1. P63/mmc SrAgP(10-10) on C2/c VS4(11-1): r2SCAN+rVV10 with HSE06 band edges valence band offset ΔE_v (positive if lower in VS4) 1.46 eV, conduction band offset ΔE_c (positive if lower in VS4) 0.84 eV
2. CaAgP [P4/nmm]: r2SCAN hole effective mass m_h* in the (001) plane 0.22 m₀, m_h* (∥ c) 1.0 m₀
3. Sc3GeSe2 [Immm, orthorhombic]: r2SCAN upper limit of the phonon spectrum 256 1/cm, mean vibrational frequency 176 1/cm, first-moment Debye temperature 337 K, largest phonon band gap 0 1/cm, E_ZPE 32.7 meV atom⁻¹, c_V(298 K) 0.384 J/g·K
4. BaCuGa2Si [Imm2]: r2SCAN density of states at the Fermi energy 0.29 per eV per atom
5. NaAgP2O6 [C2/c, monoclinic]: r2SCAN+SOC energy separation of the spin-split valence bands 0.00 meV, spin-splitting coefficient α_VB 0.00 eV Å, spin-orbit-induced spin splitting in the conduction band 0.00 meV, SOC-induced spin-splitting parameter α (conduction band) 0.00 eV Å
6. Hg2CdZnS4 [I-42m, tetragonal], F on the S site: HSE06 (1+/0) level relative to the valence band maximum 1.37 eV, donor ionization energy (1+/0) 0.00 eV
7. ZrTiTe4 [P2/m]: r2SCAN superconducting T_c for a Coulomb pseudopotential of 0.10 0.23 K, superconducting T_c for a Coulomb pseudopotential of 0.16 0.00 K
8. rocksalt potassium hydride: r2SCAN stiffness matrix element C11 32.2 GPa, stiffness matrix element C12 5.7 GPa, stiffness matrix element C44 10.0 GPa
9. NiRuAs4 [P2/m, monoclinic]: r2SCAN incompressibility 133 GPa
10. LiZnSn [F-43m, cubic]: PBEsol softest optical mode frequency at q = 0 (negative if unstable) 97.94 1/cm
11. strontium tetraborate (SrB4O7) [Pmn21, orthorhombic]: PBE+D3 a 10.747 Å, b lattice parameter 4.440 Å, cell parameter along the c axis 4.251 Å; vs experiment: a = 10.706, b = 4.431, c = 4.237 Å (diffraction, on the paper's own axes)
12. VP on top of Ge(111): r2SCAN with HSE06 band edges (remark: this method failed its lab check) electron injection barrier 0.79 eV, hole injection barrier -0.13 eV
13. NiC2N2SeS [Cm, monoclinic]: AM05+U+SOC largest atomic spin magnetic moment 1.587 Bohr magnetons, maximum on-site orbital magnetic moment (absolute value) 0.183 Bohr magnetons
14. Fr2PuTe3 [C2/m, monoclinic]: r2SCAN+rVV10 ΔE_hull 101 meV atom⁻¹, density ρ 6.55 g cm⁻³, energy of formation including the spin-orbit interaction -1.205 eV/atom
15. CuInxAl1−xTe2 (x = 0.65) [I-42d, tetragonal], chemically disordered alloy: HSE06 calculated E_g^SOC 1.22 eV, calculated band-gap bowing 0.28 eV
16. ScHfP2 [R-3m]: PBEsol (remark: without LO-TO splitting) maximum zone-center phonon frequency (no LO-TO splitting) 361 1/cm